Simulation summary

| Formula | Symmetry | System | experimental value | Functional | Volume [Å³ per atom] |
|---|---|---|---|---|---|
| orthorhombic GaTh2SiSe2 | Immm, No. 71 | - | - | r²SCAN | 24.1 |
| orthorhombic V4Pd3Pt | Fmm2, No. 42 | - | - | SOGGA | 13.6 |
| orthorhombic TiRuTeO7 | P2_12_12, No. 18 | - | - | r²SCAN+rVV10 | 10.8 |
| YLuH4S4Cl2 | Pm | - | - | GGA-PBEsol | 17.5 |
| trigonal HfTaC | P3m1, No. 156 | - | - | r²SCAN | 14.9 |
| monoclinic Sr3(AsO4)2 | P2_1/c, No. 14 | - | - | r²SCAN | 17.5 |
| orthorhombic Ca9Mg4Sb9 | Pbam, No. 55 | - | - | r²SCAN | 29.8 |
| tetragonal HfZr2Cu | P4/mmm, No. 123 | - | - | GGA-PBEsol | 19.3 |
| tetragonal YScV2O8 | I-4, No. 82 | - | - | r²SCAN | 11.1 |
| PbU4O12 | C2/m | - | - | r²SCAN+U | 17.3 |
| tetragonal Ca2PtH4 | I4/mmm, No. 139 | - | - | r²SCAN | 12.2 |
| tetragonal AgHg2BSe4 | I-4, No. 82 | (001) plane strained biaxially by -1.6% | - | optPBE-vdW | 25.1 |
| SbS6IF6 | P2/c | - | - | r²SCAN+rVV10 | 20.6 |
| triclinic C10H8BrNO2S | P-1, No. 2 | - | - | HSE06+D3 | 12.0 |
| MnAl3N4 | Cm | - | - | r²SCAN | 10.3 |
| SrZrAg2 | P4/mmm | - | - | HSE | 24.6 |
| monoclinic Cs3UBr6 | P2_1/c, No. 14 | - | - | r²SCAN+U | 46.1 |
| monoclinic TeO2 | C2, No. 5 | - | TeO2 (P41212): volume = 14.70 Å³/atom (diffraction) | r²SCAN+D3(BJ) | 15.1 |
| SiGeS4 | I-4 | - | - | MACE-MPA-0 (machine-learned potential) | 24.3 |
| tetragonal Ba2Pd3AgGe4 | P-4m2, No. 115 | - | - | r²SCAN | 21.5 |
| tetragonal NaSiBO4 | I-4, No. 82 | - | NaSiBO4 (P63): volume = 10.25 Å³/atom (diffraction) | r²SCAN+rVV10 | 10.6 |
| monoclinic Rb2CaSnBr6 | P2_1/c, No. 14 | - | - | r²SCAN+rVV10 | 35.0 |
| NaRa4Bi3O12 | Im-3m | - | - | r²SCAN | 16.3 |
| monoclinic RbBa3Ca12Nb16O48 | Pm, No. 6 | - | - | r²SCAN | 12.7 |
| InGa2BSb4 | R3m | - | - | r²SCAN | 27.7 |
| BaTiN2 | I-42d | - | - | SOGGA | 16.4 |
| monoclinic TlAlThS4 | P2_1/m, No. 11 | - | - | r²SCAN+rVV10 | 25.3 |
| Ba4PbTe5 | I4/mmm | - | - | GGA-PBEsol | 40.2 |
| triclinic SrMo2O7 | P-1, No. 2 | - | - | r²SCAN | 14.1 |
| tetragonal CrFe2Pt9 | P4/mmm, No. 123 | - | - | r²SCAN | 14.8 |
| tetragonal Ni2Sn | P4/nmm, No. 129 | - | - | MACE-MPA-0 (machine-learned potential) | 14.7 |
| orthorhombic TiCr5 | Cmmm, No. 65 | - | - | r²SCAN | 13.6 |